{"formula": "ZnAl2S4", "sg": "Fd-3m", "case": "electrons", "xc": "r2SCAN with spin–orbit coupling", "(PF/τ)_max (300 K) [×10¹⁰ W/(m K² s)]": 8.6, "(PF/τ)_max (600 K) [×10¹⁰ W/(m K² s)]": 28, "(PF/τ)_max (900 K) [×10¹⁰ W/(m K² s)]": 54}
{"formula": "NiAs-type BaO", "case": "starting from the P63/mmc structure", "experiment": "BaO (Fm-3m): thermal conductivity 2.3 W/(m K) (300 K), thermal conductivity 3 W/(m K) (300 K, experimental value quoted from Landolt-Börnstein)", "xc": "PBEsol", "minimum optical phonon frequency ω_min at the Γ point (imaginary modes negative) [1/cm]": 81.06, "κ_l,avg (300 K) [W/mK]": 4.142, "phonon thermal conductivity perpendicular to the c-axis at 300 K [W/mK]": 3.842, "lattice thermal conductivity parallel to c (300 K) [W/mK]": 4.740, "average κ_L at 300 K (isotopically pure) [W/mK]": 4.151}
{"formula": "GaRh₅Mg₂Si₂", "sg": "P4/mbm", "xc": "r2SCAN", "interband contribution to ε_2 at 0.5 eV": 37, "interband contribution to ε_2 at 0.75 eV": 45, "interband contribution to ε_2 at 1 eV": 35, "interband contribution to ε_2 at 1.25 eV": 30, "interband contribution to ε_2 at 1.5 eV": 22, "interband contribution to ε_2 at 2 eV": 16}
{"formula": "Ga₂CoRh₄Mg", "sg": "P4/mmm", "case": "[001], [110] shear strain component = +3.6%", "xc": "LDA (VWN)", "D(E) averaged from about 0.2 eV below to about 0.2 eV above E_F [states/eV per atom]": 0.832, "electron spin polarization in an energy window around E_F [%]": -57.17, "largest atomic spin magnetic moment [μB]": 1.946}
{"formula": "AuPt₂Ge₄", "sg": "C2/m", "xc": "r2SCAN", "Pt 5d orbital occupancy per atom": 8.9, "platinum 5d band centre (filled states only, Fermi level at zero) [eV]": -4.38, "Au 5d orbital occupancy per atom": 9.6, "gold 5d band centre (filled states only, Fermi level at zero) [eV]": -4.94, "Ge 4s orbital occupancy per atom": 1.6, "germanium 4s band centre (filled states only, Fermi level at zero) [eV]": -8.66}
{"formula": "Mo (110)/VC (110) interface", "xc": "r2SCAN+rVV10", "interfacial separation [Å]": 1.59}
{"formula": "rhombohedral CaPdF₆ (011̄2) on cubic CaF₂ (110)", "xc": "r2SCAN+rVV10 with HSE06 band edges", "valence band lineup (CaPdF₆ measured from CaF₂) [eV]": -0.0315, "conduction band lineup (CaPdF₆ measured from CaF₂) [eV]": -5.09}
{"formula": "CsCl-type AlRu", "xc": "G₀W₀@r2SCAN", "hot-electron lifetime at 2 eV (G0W0) [fs]": 6.7, "electron inelastic mean free path λ at 2 eV in the G0W0 approximation [nm]": 3.5, "electron inelastic mean free path λ at 5 eV in the G0W0 approximation [nm]": 2.2, "inelastic lifetime τ of 2 eV holes in the G0W0 approximation [fs]": 2.1, "hot-hole inelastic mean free path λ_h at 2 eV from one-shot GW [nm]": 0.7}
{"formula": "Lu7YO12", "sg": "I212121", "xc": "r2SCAN", "remark": "signs depend on the cell's orientation", "ionic Pockels tensor component r52^ion [pm/V]": -0.09, "ionic Pockels tensor component r41^ion [pm/V]": -0.04, "ionic Pockels tensor component r63^ion [pm/V]": -0.02}
{"formula": "Al₃Ru₄Si", "sg": "R3̄m", "xc": "r2SCAN", "electric field gradient V_zz at Si [×10²¹ V/m²]": -0.61, "Si quadrupolar asymmetry parameter η_Q": 0.00}
{"formula": "largely disordered PbTi/a-Al₂O₃ interface", "xc": "r2SCAN with HSE06 band edges", "remark": "a learned potential made the glass; doubtful", "barrier height Φ_Bp [eV]": 4.778}
{"formula": "Be4Te3Se", "sg": "P-4m2", "case": "at 300 K", "xc": "r2SCAN", "phonon thermal conductivity [W/mK]": 40, "isotopically pure lattice thermal conductivity [W/mK]": 55, "lattice thermal conductivity at a crystallite size of 100 nm [W/mK]": 16, "lattice component of thermal diffusivity [mm²/s]": 25, "volumetric heat capacity at constant volume [MJ/(m³ K)]": 1.61, "heat-capacity-weighted anharmonic linewidth (% of frequency)": 0.35}
{"formula": "Y₂BaSe₄", "sg": "Cmcm", "xc": "r2SCAN+rVV10", "average net Bader charge per Ba atom [e]": 1.45, "average net Bader charge per Y atom [e]": 1.97, "average net Bader charge per Se atom [e]": -1.35}
{"formula": "Ca3Cu3(PO4)4", "sg": "P21/c", "xc": "r2SCAN", "shear elastic modulus [GPa]": 43.6, "Young's modulus [GPa]": 110, "Poisson coefficient": 0.26, "volumetric mass density [g/cm3]": 3.61, "modulus of hydrostatic compression [GPa]": 73.4, "universal anisotropy factor A_U": 0.34}
{"formula": "hexagonal GeSb4Te7", "sg": "P-3m1", "case": "+2.4% uniaxial strain along [1-100], other dimensions held", "xc": "rVV10", "remark": "without LO-TO splitting", "highest optical phonon frequency at Γ [1/cm]": 154}
{"formula": "SrGeTeO6", "sg": "P312", "case": "temperature: 300", "xc": "HSE06", "BTE-calculated κ_latt in the direction of easiest heat flow at 300 K (DFT-HSE06) [W/mK]": 12.60, "direction-averaged LTC in the isotopically pure limit at 300 K (phonon BTE at the HSE06 level) [W/mK]": 10.43, "τ_4ph⁻¹/τ_tot⁻¹ for heat-carrying phonons at T = 300 K (HSE06, Boltzmann equation) [%]": 5.0, "Λ_50 at 300 K (phonon BTE, HSE06) [nm]": 36.0, "κ_lat (a axis, 300 K, HSE06 BTE) [W/mK]": 12.60, "bb component of the lattice thermal conductivity tensor at 300 K (BTE with HSE06 force constants) [W/mK]": 12.60}
{"formula": "hexagonal C (0001)/hexagonal MoTe₂ (0001) stack", "xc": "r2SCAN+rVV10", "remark": "this method failed a lab check: work of separation", "work of separation W_sep [J m⁻²]": 0.344}
{"formula": "C9H7AgN2", "sg": "P21", "xc": "r2SCAN+rVV10", "pressure derivative of the band gap [meV/GPa]": -212, "calculated volume deformation potential of the band gap a_V [eV]": 1.90, "calculated derivative of the smallest direct gap with respect to ln V [eV]": 2.36, "modulus of hydrostatic compression [GPa]": 9.0}
{"formula": "ScCu2O4", "sg": "I41/a", "xc": "PBEsol", "volume per atom [Å3/atom]": 10}
{"formula": "a-SiTiO₄/4H-SiC interface", "xc": "dielectric-dependent PBE0", "remark": "a learned potential made the glass", "calculated insulator band gap [eV]": 6.58}
{"formula": "BiSrBa₃O₆", "sg": "R3̄", "xc": "r2SCAN", "basal-plane hole effective mass [m_0]": 5.1, "hole effective mass along the c axis [m_0]": 5.6}
{"formula": "P₄O₂S₂TeSe", "sg": "Cm", "xc": "HSE06+D3(BJ)", "calculated direct band gap [eV]": 1.388, "directionally averaged hole effective mass (harmonic mean) [m_0]": 0.360}
{"formula": "AgClF", "sg": "C2/c", "xc": "HSE06", "total magnetic moment per atom [μB/atom]": 0.0}
{"formula": "ScTe4", "sg": "P4/mcc", "xc": "PBEsol with spin–orbit coupling", "plasma energy ħω_p [eV]": 3.1, "Fermi velocity v_F (rms) [×10⁶ m/s]": 0.56, "total DOS at the Fermi level (both spins) [per eV per atom]": 0.36, "EPC constant λ": 0.42, "λ_tr": 0.42, "λ_tr-weighted median phonon energy [meV]": 10}
{"formula": "PtK₂RbO₄", "sg": "I4̄m2", "xc": "r2SCAN", "site-averaged Pt spin moment (incl. induced contributions) [μB]": 3}
{"formula": "Fe₆Si₂B", "sg": "P6̄2m", "xc": "r2SCAN+DMFT at 600 K with a fixed double counting", "share of the density of states projected onto magnetic ions at the poorer gap edge in dynamical mean-field theory (0 if there is no gap or a wide band sets it) [%]": 0.00}
{"formula": "K3HoSi2O7", "sg": "P63/mcm", "xc": "r2SCAN", "ratio of bulk to shear moduli (K/G)": 1.88, "longitudinal sound velocity v_L [km s⁻¹]": 6.69, "shear sound velocity [km s⁻¹]": 3.73, "Debye velocity [km s⁻¹]": 4.16, "θ_Debye [K]": 498, "amorphous limit of the lattice thermal conductivity [W/mK]": 1.3}
{"formula": "AgSn₂P₃O₁₂", "sg": "R3̄c", "xc": "HSE06", "calculated smallest direct band-gap energy E_g,dir [eV]": 4.41, "bandgap calculated with spin–orbit coupling (SOC) [eV]": 4.33, "calculated direct band gap with SOC [eV]": 4.33}
{"formula": "VCr₃Rb₃CsCl₁₂", "sg": "R3̄", "xc": "r2SCAN+rVV10", "total magnetic moment per atom [μB/atom]": 0.5}
{"formula": "CuY₂Si", "sg": "R3m", "xc": "r2SCAN+rVV10", "E_f [eV atom⁻¹]": -0.5}
{"formula": "ST12 Ge", "experiment": "volume 20.45 Å³/atom (diffraction)", "xc": "HSEsol", "volume per atom [Å3/atom]": 20}
{"formula": "RuMg₂LiH₇", "sg": "P6₃/mmc", "case": "substitutional Cu on the Mg site, host decomposition products as atomic reservoirs", "xc": "r2SCAN with HSE06 band edges", "remark": "further charges may be stable", "formation energy ΔE_f with the Fermi level at the center of the bandgap [eV]": 2.35}